First-principles data

r2SCAN gives Ga$_4$Pd$_6$La (#187) a width of hyperbolic range of 0.00 eV and a mean interband ε2 from 800 to 2500 nm of 40.

r2SCAN predicts that Ag$_4$Au$_4$Ge (#139) has a density of states within about 0.2 eV of the Fermi level of 0.282 states/eV per atom.

r2SCAN gives Cu$_6$PdNi (#123) a bulk modulus of 173 GPa.

r2SCAN+U+rVV10 and HSE06 gives NH$_4$VO(PO$_4$)·H$_2$O (#4) (remark: signs depend on the cell's orientation) a piezoelectric strain coefficient (d34) of -1.6 pC/N and a piezoelectric strain coefficient (d36) of -1.7 pC/N.

HSE06 gives Au$_5$Er$_2$F$_{21}$ (#2) (remark: 4f levels left out) a calculated least direct gap of 3.99 eV, a calculated band gap with spin-orbit coupling of 3.86 eV and a calculated least direct gap with spin-orbit coupling of 3.86 eV.

r2SCAN+rVV10 gives glassy Al$_2$O$_3$/B$_2$O$_3$-doped SiO$_2$ (11 mol% Al$_2$O$_3$ and 5.2 mol% B$_2$O$_3$) (remark: a learned potential made the glass) a density of 2.287 g/cm³, a Young's modulus of 70.0 GPa, a mean coordination of the cations of 3.93, a mean bond length of 1.625 Å and a formation energy of -2.95 eV/atom.

r2SCAN predicts that Cs$_3$U$_2$O$_{10}$As (#15) has an energy above hull of 0.0 meV/atom, a cohesive energy of 5.42 eV/atom, a density of 5.60 g/cm³ and a formation energy with spin-orbit coupling of -2.675 eV/atom.

HSE06 predicts that alpha-silver gallium oxide (#166) (-1% uniaxial strain parallel to [11$\bar{2}$0]) has a volume of 12.0 Å³/atom. As measured, unstrained AgGaO2 (Pna21) has a volume of 13.59 Å³/atom (293 K, diffraction).

r2SCAN gives Al$_7$Ag$_2$La$_2$Sr (#166) a states at the Fermi level per eV per atom of its element (Sr 4d) of 0.41, a states at the Fermi level per eV per atom of its element (La 5d) of 0.83, a states at the Fermi level per eV per atom of its element (La 4f) of 0.079, a states at the Fermi level per eV per atom of its element (Ag 4d) of 0.046 and a states at the Fermi level per eV per atom of its element (Al 3p) of 0.33.

HSE06 + SOC gives YbMg<sub>2</sub>Sb<sub>2</sub> (P-3m1) a undoped Seebeck coefficient (a, 600 K) of -438 μV/K, a undoped Seebeck coefficient (a, 900 K) of -464 μV/K, a undoped Seebeck coefficient (c, 600 K) of 284 μV/K and a undoped Seebeck coefficient (c, 900 K) of -45 μV/K.

r2SCAN shifted to the HSE06 gap predicts that IrRb$_2$Br$_2$F$_4$ (#139) has a refractive index at long wavelengths of 1.73, an electronic permittivity of 3.00, a refractive index at 589 nm of 1.78, a birefringence at long wavelengths of 0.258, a birefringence at 589 nm of 0.287 and an onset of direct absorption at 1 per μm of 4.92 eV.

EV93 predicts that the (110) facet of NiPdPtMo (#99) (slab thickness = 5.7 Å) has a work function of 4.24 eV.

r2SCAN predicts that FeRuP4 (P2/m) has a rms displacement at 298 K (Fe, a) of 0.050 Å, a rms displacement at 298 K (Fe, b) of 0.050 Å, a rms displacement at 298 K (Fe, c) of 0.048 Å, a rms displacement at 298 K (Ru, a) of 0.048 Å, a rms displacement at 298 K (Ru, b) of 0.043 Å and a rms displacement at 298 K (Ru, c) of 0.047 Å.

r2SCAN gives Fe$_8$Cr (#139) a permittivity at 633 nm (ε1) of -0.51 and a permittivity at 633 nm (ε2) of 26.

r2SCAN+rVV10 with HSE06 band edges predicts that a cadmium-on-silver antisite in stannite SnCdAg$_2$S$_4$ (remark: further charges may be stable) has a transition level above valence band (+1/0) of 1.29 eV and a transition level below conduction band (+1/0) of 0.02 eV.

r2SCAN predicts that Sn$_7$Pd$_2$Ba$_3$ (#65) has a resistivity times mean free path along worst axis of 41.3 ×10⁻¹⁶ Ω m².

r2SCAN+rVV10 predicts that C$_{12}$H$_{24}$N$_2$O$_2$ (#14) has a mean Bader charge (C) of 0.21 e, a mean Bader charge (H) of 0.09 e, a mean Bader charge (O) of -1.22 e and a mean Bader charge (N) of -1.13 e.

r2SCAN+rVV10 gives TlPbErCl6 (P-31c) a mean electron effective mass of 1.50 m_e.

r2SCAN gives RbLiMgS2 (I-4m2) a gap slope with pressure of 154 meV/GPa, a calculated gap slope with log volume of -4.26 eV, a calculated least direct gap slope with log volume of -4.63 eV and a hydrostatic bulk modulus of 27.7 GPa.

r2SCAN+rVV10 with HSE06 band edges gives a trigonal Nd$_2$O$_2$S(0001)/tetragonal CuInS$_2$(101) junction (remark: 4f levels left out) a valence offset (film less substrate) of -0.977 eV and a conduction offset (film less substrate) of 1.73 eV.

r2SCAN gives Eu$_5$Si$_3$ (#140) (remark: metallic, and in good metals electrons carry most of the heat) a bulk over shear modulus of 1.47, a longitudinal sound speed of 3.47 km/s, a transverse sound speed of 2.07 km/s, a mean sound speed of 2.30 km/s, a Debye temperature of 225 K and a minimum lattice thermal conductivity of 0.46 W/(m K).

PBEsol, with HSE06's band energies predicts that ordered Mg$_{0.5}$Cd$_{0.5}$Te (#115) has an acoustic phonons' share of the electrons' resistance, to the nearest 5% of 0.00 %, a momentum relaxation time of electrons of 52 fs, an electron mobility from full matrix elements, along the best axis of 580 cm²/(V s), a size of the Seebeck coefficient with 10¹⁸ electrons per cm³, by that model of 240 μV/K, an electrons' density-of-states mass on HSE06's bands of 0.15 mₑ and an electron mobility in the basal plane, where the crystal is tetragonal, trigonal or hexagonal of 580 cm²/(V s).

r2SCAN+rVV10 gives PuNpTl$_2$S$_4$ (#10) an energy above hull of 0.0 meV/atom, a cohesive energy of 4.71 eV/atom, a density of 7.82 g/cm³ and a formation energy with spin-orbit coupling of -1.419 eV/atom.

r2SCAN predicts that NdPt4In (F-43m) has a colour CIELAB (L*) of 81, a colour CIELAB (a*) of -3, a colour CIELAB (b*) of 1 and a colour CIELAB (C*) of 4.